Compound & Space group & Case & Method & Calculated band gap E$_{g}$ [eV] & observed \\
\hline
Mg$_{2}$PN$_{3}$ & Cmc2$_{1}$ & - & hybrid DFT (HSE06) & 5.09 & band gap = 5.0 eV (powder, diffuse reflectance) \\
Li$_{2}$CaEu$_{2}$F$_{8}$ & I4/mmm & - & DFT (r2SCAN) & 1.15 & - \\
hcp La & P6$_{3}$/mmc & P = 8 GPa & WC & 0.00 & La (fcc, Fm-3m) at ambient pressure: band gap = 0 eV (a metal, no gap) \\
Cs$_{2}$InAlH$_{6}$ & C2/m & - & hybrid DFT (HSE06) & 1.48 & - \\
ZnS & F$\bar{4}$3m & lattice fixed to that of ZnSe & r2SCAN+rVV10 & 2.03 & unstrained ZnS (sphalerite, F-43m): band gap = 3.67 eV \\
K3OI & Pm-3m & at 2 GPa & hybrid DFT (HSE06) & 2.56 & - \\
AgSbP$_{2}$Se$_{6}$ & R$\bar{3}$ & - & G0W0 with spin-orbit coupling & 1.98 & - \\
SrS$_{2}$ & I4/mcm & - & hybrid DFT (HSE06) & 2.36 & SrS2 (C2/c): band gap = 2.47 eV (nanostructure, diffuse reflectance) \\
Cs2LiScCl6 & P-3m1 & - & TASK & 4.96 & - \\
Hf$_{2}$SnSiO$_{8}$ & I$\bar{4}$m2 & - & WC & 3.27 & - \\
B2 VRu & Pm-3m & +5.4% shear strain between [001] and [110] & DFT (r2SCAN) & 0.00 & unstrained VRu (CsCl type, Pm-3m): band gap = 0 eV (a metal, no gap) \\
LiCo$_{6}$Si$_{4}$P$_{2}$ & P6/mmm & - & DFT-PBE & 0.00 & - \\
K$_{2}$PdBr$_{3}$F & Amm2 & - & an optimally tuned hybrid with spin-orbit coupling & 4.18 & - \\
VO & P4$_{2}$/mmc & - & r2SCAN+U & 0.28 & - \\
B3 AlSb & - & - & DFT-PBEsol & 1.13 & band gap = 1.58 eV (zincblende, 300 K) \\
Y$_{6}$Se$_{9}$S$_{2}$ & Pm & - & hybrid DFT (HSE06) & 1.13 & - \\
As & P$\bar{3}$m1 & - & r2SCAN+rVV10 & 0.00 & As (amorphous): band gap = 1.18 eV (300 K) \\
Ag2TeI6 & Fdd2 & - & hybrid DFT (HSE06) & 2.10 & - \\
Bi$_{2}$TeBr & R$\bar{3}$m & - & hybrid DFT (HSE06) & 0.05 & - \\
RuSbAs & Pmn2$_{1}$ & - & DFT (r2SCAN) & 0.42 & - \\
VTiNbN$_{3}$ & I4mm & - & DFT-PBEsol & 0.00 & - \\
Mg3ZnO4 & P4/mmm & - & DFT-PBEsol & 2.59 & - \\
GeF$_{2}$ & Pbcn & - & hybrid DFT (HSE06) & 4.89 & - \\
PbGaSiH & P3m1 & - & hybrid DFT (HSE06) & 0.00 & - \\
TiWCuAl & F$\bar{4}$3m & - & optB88-vdW & 0.00 & - \\
Tl$_{2}$BeF$_{4}$ & P3 & - & hybrid DFT (HSE06) & 3.71 & - \\
CuAuO$_{3}$ & Cc & - & r2SCAN+rVV10 & 0.65 & - \\
LaAgOS & P3m1 & shear strain of +6.75% between the [1$\bar{1}$00] and [0001] directions & hybrid DFT (HSE06) & 0.82 & - \\
Co4NiRh & P-6 & - & DFT (r2SCAN) & 0.00 & - \\
TaSeBr & C2/m & - & hybrid DFT (HSE06) & 0.84 & - \\
Zn$_{2}$GeMo$_{2}$O$_{8}$ & P6$_{3}$cm & - & hybrid DFT (HSE06) & 3.01 & - \\
GeSi$_{3}$ & P$\bar{4}$m2 & under biaxial strain of +1.2% in the (110) plane & GW (G₀W₀@LDA) & 0.68 & - \\